DFT results

Sb2O2(SO4) (space group P21212) was studied in r²SCAN+rVV10 and r²SCAN, where its elastic constant (C11) equals 70.4 GPa, its elastic constant (C12) equals 17.4 GPa, its elastic constant (C13) equals 10.7 GPa, its elastic constant (C22) equals 74.9 GPa, its elastic constant (C23) equals 18.4 GPa and its elastic constant (C33) equals 36.4 GPa.

Va_Ge–P_Ge in hexagonal GeO₂ was studied in HSE06 (remark: P_Ge–v_Ge(-3) may not be converged; P_Ge–v_Ge can rearrange into a lower defect), where its metastable transition level above valence band (-2/-3) equals 3.89 eV and its metastable transition level below conduction band (-2/-3) equals 1.58 eV.

Within r2SCAN, a (10-12) slab of hexagonal scandium hafnium molybdenum carbide (ScHfMo₃C₅) (space group No. 186) is found to have a surface energy of 2.61 J/m².

tetragonal Cd₂OS (space group No. 122) was studied in r2SCAN, where its isochoric specific heat at 298 K equals 0.326 J/(g K).

tetragonal Y-Rh-Bi compound Y₂Rh₂Bi (space group No. 127) was studied in r2SCAN, where its bulk modulus equals 103 GPa.

amorphous Si93Ti7 oxynitride with 40% N was studied in a learned potential, where its density equals 2.692 g/cm³, its number density equals 78.867 atoms/nm³ and its mean coordination of the cations equals 4.052.

trigonal Ti₂C (space group No. 166) (spin-orbit: if heavy) was studied in linear response in r²SCAN, where its electron-phonon coupling λ equals 0.40.

Within r²SCAN+rVV10, KHg2RhCl8 (space group P-1) is found to have a mean Bader charge (K) of 0.89 e, a mean Bader charge (Hg) of 0.92 e, a mean Bader charge (Rh) of 1.02 e and a mean Bader charge (Cl) of -0.47 e.

the interface between ZrB₂ and AlN (10-10) was studied in r2SCAN, where its interface energy equals 3.32 J/m².

Within r2SCAN, tetragonal La-Y-Al compound LaY₂Al₂ (space group No. 127) is found to have a states at the Fermi level of 0.85 per eV per atom.

Within r2SCAN, orthorhombic zinc aluminum oxide (ZnAl₂O₄) (space group No. 74) is found to have a lowest optical phonon at the zone centre (negative if imaginary) of 120.1 cm⁻¹, a mean lattice thermal conductivity at 300 K of 17.77 W/(m K) and a mean lattice thermal conductivity at 300 K with a single isotope of each element of 18.24 W/(m K). In experiments on ZnAl2O4 (Fd-3m), the thermal conductivity is 27.3 W/(m K) (ceramic, 97.0% dense, xenon flash).

Na2TlCrBr6 (space group R3) was studied in r²SCAN+U+rVV10, where its Curie Weiss temperature equals -0.19 K.

Within r2SCAN, monoclinic Ta-W compound TaW₅ (space group No. 12) is found to have an elastic constant (C46) of 1.2 GPa.

Zn3HgSn8 (space group Pm-3m) was studied in LDA (remark: without LO-TO splitting), where its top optical phonon equals 140 cm⁻¹.

monoclinic Ti-Au-Sn compound Ti₈AuSn₂ (space group No. 12) was studied in r2SCAN, where its nearest neighbours (Ti–Au) equals 2.73 Å, its nearest neighbours (Ti–Ti) equals 2.73 Å and its nearest neighbours (Ti–Sn) equals 2.86 Å.

Within PBEsol, trigonal Hg₅ZnS₄Te₂ (space group No. 156) is found to have a lowest optical phonon at the zone centre (negative if imaginary) of 11.90 cm⁻¹.

Within r2SCAN, La5PdAu2 (space group Pbam) is found to have a colour CIELAB (L*) of 84, a colour CIELAB (a*) of -1, a colour CIELAB (b*) of 10 and a colour CIELAB (C*) of 10.

Within r2SCAN, tetragonal zirconium indium selenide (ZrInSe) (space group No. 129) is found to have a density of states within about 0.2 eV of the Fermi level of 0.452 states/eV per atom.

NbVGeC (space group P-3m1) was studied in r2SCAN, where its electrons per atom (filled shells, Ge 4p) equals 2.8, its band centre from the Fermi level (filled shells, Ge 4p) equals -3.51 eV, its electrons per atom (filled shells, C 2p) equals 3.2 and its band centre from the Fermi level (filled shells, C 2p) equals -4.68 eV.

monoclinic Ti-Ni-Ir compound Ti₆Ni₅Ir (space group No. 12) was studied in r2SCAN, where its states at the Fermi level per eV per atom of its element (Ti 3d) equals 0.72, its states at the Fermi level per eV per atom of its element (Ni 3d) equals 0.44 and its states at the Fermi level per eV per atom of its element (Ir 5d) equals 0.23.

Within r2SCAN, Cs2Cu3SnF12 (space group R-3m) is found to have a nearest neighbours (Cu–F) of 1.89 Å, a nearest neighbours (Sn–F) of 1.98 Å and a nearest neighbours (Cs–F) of 3.11 Å.

K2PdRh2O6 (space group C2/m) was studied in r2SCAN, where its mean Bader basin volume (K) equals 17.8 Å³, its mean Bader basin volume (Pd) equals 11.8 Å³, its mean Bader basin volume (Rh) equals 12.4 Å³ and its mean Bader basin volume (O) equals 12.3 Å³.

tetragonal La-Pd-Ga compound La₂PdGa₈ (space group No. 123) was studied in r2SCAN, where its electrons per atom (filled shells, Ga 4s) equals 1.2, its band centre from the Fermi level (filled shells, Ga 4s) equals -5.97 eV, its electrons per atom (filled shells, Ga 4p) equals 1.8 and its band centre from the Fermi level (filled shells, Ga 4p) equals -3.13 eV.

Mg3ZnS4 (space group P-43m) was studied in r2SCAN, where its lattice thermal conductivity along a at 300 K by the Boltzmann equation in r2SCAN equals 17.72 W/(m K), its lattice thermal conductivity along b at 300 K by the Boltzmann equation in r2SCAN equals 17.72 W/(m K), its lattice thermal conductivity along c at 300 K by the Boltzmann equation in r2SCAN equals 17.72 W/(m K), its free path beyond which half of the heat is carried at 300 K by the Boltzmann equation in r2SCAN equals 70.3 nm, its mean lattice thermal conductivity with one isotope of each element at 300 K by the Boltzmann equation in r2SCAN equals 18.65 W/(m K) and its share of the heat-carrying phonons' scattering that is by four-phonon collisions at 300 K by the Boltzmann equation in r2SCAN equals 9.0 %.

Within HSE06, rhombohedral TiSn(BO₃)₂ (space group No. 148) is found to have a calculated least direct gap of 3.24 eV, a calculated band gap with spin-orbit coupling of 3.16 eV and a calculated least direct gap with spin-orbit coupling of 3.23 eV.

Within r2SCAN, monoclinic La-Au-Sn compound La₂Au₅Sn₃ (space group No. 15) is found to have a plasma frequency of 3.37 eV, a rms Fermi velocity of 4.79 ×10⁵ m/s, a resistivity times mean free path of 22.4 ×10⁻¹⁶ Ω m², a lowest plasma frequency of 3.29 eV, a highest plasma frequency of 3.47 eV and a resistivity times mean free path along best axis of 21.2 ×10⁻¹⁶ Ω m².

Within r²SCAN+rVV10, monoclinic potassium silver zirconium selenide (KAgZrSe₃) (space group No. 11) is found to have an energy above hull of 0.0 meV/atom, a cohesive energy of 4.29 eV/atom and a density of 5.17 g/cm³.

Within PBE, tetragonal La₁₀OSe₁₄ (space group No. 142) is found to have a volume of 27.1 Å³ per atom. As measured, it has a volume of 26.70 Å³/atom (293 K, diffraction).

KMgTiBr6 (space group Cc) was studied in r²SCAN+U+rVV10 shifted to the HSE06 gap, where its refractive index at long wavelengths equals 1.82, its electronic permittivity equals 3.31, its refractive index at 589 nm equals 1.87, its birefringence at long wavelengths equals 0.022, its birefringence at 589 nm equals 0.027 and its onset of direct absorption at 1 per μm equals 3.77 eV.

Within r2SCAN, SrAg2Sn2 (space group C2/m) is found to have a states at Fermi level with spin-orbit coupling of 0.32 per eV per atom.

NaBiCd2O4 (space group I-4m2) was studied in r2SCAN, where its hole mass (in the ab plane) equals 0.23 m_e and its hole mass (along c) equals 0.77 m_e.

Within r2SCAN, orthorhombic Sc-Zr compound ScZr (space group No. 59) is found to have an interband ε2 (3 eV) of 14 and an interband ε2 (5 eV) of 6.1.